## Sc<sub>2</sub>Fe<sub>2</sub>Ge<sub>2</sub>C in C2/m
DFT-r2SCAN results
bulk modulus: 122 GPa

## BaHf4N6 in Cmcm
r2SCAN+rVV10 results
bulk modulus: 197 GPa

## niobium tin carbide MAX phase
DFT-PBE results
bulk modulus: 162 GPa
measured: bulk modulus = 180 GPa (211 MAX phase, hexagonal, powder, 300 K, high-pressure synchrotron XRD in DAC)

## Y<sub>3</sub>ScRh<sub>4</sub> in P4/mmm
DFT-r2SCAN results
bulk modulus: 124 GPa

## YNiZn2 in Cmcm
DFT-r2SCAN results
bulk modulus: 91 GPa

## Ni<sub>6</sub>GeSb in P4/mmm
DFT-r2SCAN results
bulk modulus: 200 GPa

## AgGa<sub>5</sub>Se<sub>8</sub> in P-42m
r2SCAN+rVV10 results
bulk modulus: 43 GPa

## BaSrSnO<sub>4</sub> in Cmcm
DFT-r2SCAN results
bulk modulus: 117 GPa

## graftonite-type ferrous phosphate
r2SCAN+U results
bulk modulus: 89 GPa

## monoclinic FeAsO4 in P21/c
r2SCAN+U results
bulk modulus: 82 GPa

## FePd<sub>7</sub> in Fm-3m
DFT-r2SCAN results
bulk modulus: 187 GPa

## P2SSe2 in C2/m
PET-OMAD-S+D3(BJ) (machine-learned potential) results
remark: doubtful: it relaxed to a cell whose proportions differ from the given one's by over 8%
bulk modulus: 43 GPa

## LaInSe<sub>3</sub> in Pnma
r2SCAN+rVV10 results
bulk modulus: 72 GPa

## LiWMoAl<sub>2</sub>B<sub>2</sub> in Cmcm
DFT-r2SCAN results
bulk modulus: 154 GPa

## Sc<sub>3</sub>Ni<sub>2</sub>Hg in P4/mmm
DFT-PBEsol results
bulk modulus: 107 GPa

## HfRh<sub>8</sub> in I4/mmm
DFT-r2SCAN results
bulk modulus: 257 GPa

## simple cubic bismuth
DFT-r2SCAN results
bulk modulus: 51 GPa
measured: Bi (R-3m): bulk modulus = 31.5 GPa (300 K)

## Mn3Ni in I4/mmm
DFT-r2SCAN results
bulk modulus: 111 GPa

## CoAl<sub>2</sub>S<sub>4</sub> in Fd-3m
DFT-r2SCAN results
bulk modulus: 93 GPa

## Cu<sub>9</sub>(PO<sub>4</sub>)<sub>8</sub> in P-1
r2SCAN+U results
bulk modulus: 53 GPa

## BaSrLa<sub>4</sub>O<sub>8</sub> in Pmc2<sub>1</sub>
DFT-r2SCAN results
bulk modulus: 78 GPa

## LaAuO<sub>3</sub> in Ama2
SevenNet-l3i5 (machine-learned potential) results
bulk modulus: 96 GPa

## Fe<sub>5</sub>Pt in Cmmm
DFT-r2SCAN results
bulk modulus: 195 GPa

## La<sub>5</sub>Co<sub>2</sub>Ga in I4/mcm
DFT-r2SCAN results
bulk modulus: 42 GPa

## HfZnSi in Pnma
DFT-r2SCAN results
bulk modulus: 138 GPa

## Y<sub>6</sub>C<sub>3</sub>OS<sub>2</sub> in C2/m
DFT-r2SCAN results
bulk modulus: 115 GPa

## Li<sub>2</sub>InBS<sub>4</sub> in Ama2
PET-MAD-S 1.6 (machine-learned potential) results
bulk modulus: 48 GPa

## Dy<sub>4</sub>CrGa<sub>12</sub> in Im-3m
DFT-r2SCAN results
bulk modulus: 81 GPa

## ordered Hf<sub>0.75</sub>Ti<sub>0.25</sub>O<sub>2</sub> in P-1
DFT-r2SCAN results
bulk modulus: 191 GPa

## La<sub>15</sub>TcO<sub>16</sub>Se<sub>4</sub>S<sub>8</sub> in Pm
DFT-r2SCAN results
bulk modulus: 80 GPa

## Ba<sub>8</sub>PdAgAu<sub>2</sub> in P2/m
DFT-r2SCAN results
bulk modulus: 16 GPa